| formula | space group | case | method | remark | result | expt. |
|---|---|---|---|---|---|---|
| DyCo3B2 | P6/mmm | - | r2SCAN meta-GGA | 4f moments left out | largest atomic moment 0.60 μB; magnetisation 0.00 T; size of the spin polarisation at Fermi level 0.00 %; lead of parallel spins over the best other order -16 meV per magnetic atom | saturation moment per atom 1.573 μB (magnetization at 4.2 K up to 7 T) |
| Rb2Ti(PO4)2 | P-3 | - | r2SCAN meta-GGA | - | electron density of states mass 9.3 m_e; effective density of conduction states at 300 K 7.1e+20 per cm³; distance to the next conduction band 0.03 eV; hole mass 15 m_e; hole density of states mass 22 m_e; effective density of valence states at 300 K 2.5e+21 per cm³ | - |
| CeMgSc4Nb6O24 | P-1 | - | r2SCAN meta-GGA | - | formation energy -3.27 eV/atom | - |
| tetragonal Sn(110) deposited on cubic ZnS(110) | - | - | r2SCAN+rVV10 | this method failed a lab check: work of separation | work of separation 0.629 J/m² | - |
| C5H8N10 | P2_1 | - | HSE06 hybrid DFT | - | calculated band gap 4.63 eV | - |
| ScAs3O9 | Cc | n-type carriers | r2SCAN + spin-orbit coupling | - | Seebeck coefficient at 900 K (doping 1e+18 per cm³) -580 μV/K; Seebeck coefficient at 900 K (doping 1e+19 per cm³) -382 μV/K; Seebeck coefficient at 900 K (doping 1e+20 per cm³) -194 μV/K; Seebeck coefficient at 900 K (doping 1e+21 per cm³) -44 μV/K | - |
| CuAl5S8 | F-43m | P incorporated on the S sublattice (PS) | the study of a defect (r2SCAN, against HSE06's band edges, with one trapped carrier's self-interaction removed) | - | defect's formation energy in mid-gap, under the growth that favours it 0.82 eV | - |
| CuInTeO6 | P42nm | - | r2SCAN meta-GGA | - | largest spin moment within a sphere 1.02 μB; best other order less best altermagnet -48 meV per magnetic atom | - |
| Sn2O3 | P21/c | -2.25% biaxial strain in the (001) plane, other dimensions held | r2SCAN+D3(BJ) | - | energy relative to the unstrained cell 12.74 meV/atom; mean in-plane stress, positive in tension -6.879 GPa | - |
| NaCl-type thulium monoantimonide | - | - | r2SCAN + spin-orbit coupling | The undoped crystal's own electrons and holes change the coefficient by 10 μV/K or more up to 10²¹ per cm³ at 300 K, up to 10²¹ at 600 K and up to 10²¹ at 900 K, and the second set's often at heavier doping and lower temperature too. Those values, of which some even have their sign reversed, hang on the overlap, and on giving electrons and holes the same relaxation time. r2SCAN can close a real gap. In the DFT code and without spin-orbit coupling, HSE06 gives these bands no gap | undoped Seebeck coefficient (300 K) -7 μV/K; undoped Seebeck coefficient (600 K) -13 μV/K; undoped Seebeck coefficient (900 K) -18 μV/K | - |
| Ti4CO2 | Cmmm | - | r2SCAN+rVV10 | - | density 5.16 g/cm³; energy above competing phases 63 meV/atom; cohesive energy 6.69 eV/atom; states at Fermi level 0.63 per eV per atom | - |
| lead(II) selenide (PbSe) | P6_3mc | - | r2SCAN+rVV10 | - | elastic constant (C11) 61.9 GPa; elastic constant (C12) 30.8 GPa; elastic constant (C13) 23.4 GPa; elastic constant (C33) 45.5 GPa; elastic constant (C44) 30.4 GPa | - |
| HfMoMn4 | F-43m | - | r2SCAN meta-GGA | - | interband ε2 (3 eV) 19; interband ε2 (5 eV) 11 | - |
| tetragonal diplatinum silicide | - | - | PBEsol + spin-orbit coupling | - | phonon energy below which half of the resistivity at 77 K lies 9.3 meV | - |
| Ga3Al2P2As3 | C2 | Cd substituting for Ga (next to 3 As and 1 P), 1 in 9 | r2SCAN meta-GGA | - | calculated widest gap near the Fermi level 1.723 eV; calculated gap between filled and empty levels 0.000 eV | - |
| CsCe2AgS5 | I4/mcm | - | r2SCAN+rVV10 shifted to the HSE06 gap | - | calculated onset above band gap 0.12 eV; onset of direct absorption at 10 per μm 1.39 eV; direct absorption at 589 nm 39 per μm; efficiency of an ideal solar cell 0.5 μm thick by direct absorption 29.0 % | - |
| MgAgAu2 | I-4m2 | - | r2SCAN meta-GGA | - | wavelength (dip in reflectance) 430 nm; reflectance (dip in reflectance) 42 % | - |
| Cr2Se3S | P3m1 | - | r2SCAN+rVV10 | - | distance to the next valence band of its spin 0.00 eV | - |
| CrPd3Au4 | Immm | - | r2SCAN meta-GGA | - | sizes of spin moments (with spin-orbit coupling, Cr) 3.57 μB | - |
| Ca2NiCoSi4O12 | C2 | - | r2SCAN+U | - | net magnetic moment 0.00 μB/atom | - |
| hafnon (hafnium orthosilicate) | - | - | r2SCAN meta-GGA | - | band edge's slope at 300 K (valence edge at a fixed lattice) 0.33 meV/K; band edge's zero point shift (valence edge at a fixed lattice) 293 meV; band edge's shift at 300 K (valence edge at a fixed lattice) 343 meV | - |
| trigonal CaIr2P2(10-10) deposited on cubic PbSe(100) | - | - | r2SCAN+rVV10 | - | work of separation 1.04 J/m²; shortest distance across 2.45 Å | - |
| Ca19In8N7 (110) surface | Fm-3m | terminated by 3 Ca (out of Ca7N2) over Ca4N2 (out of Ca7N2) and 2 In | r2SCAN meta-GGA | - | surface energy 0.96 J/m2 | - |
| Ni2Pd3Pt | C2/m | - | r2SCAN meta-GGA | - | nearest neighbours (Ni–Ni) 2.54 Å; nearest neighbours (Ni–Pt) 2.54 Å; nearest neighbours (Ni–Pd) 2.61 Å | - |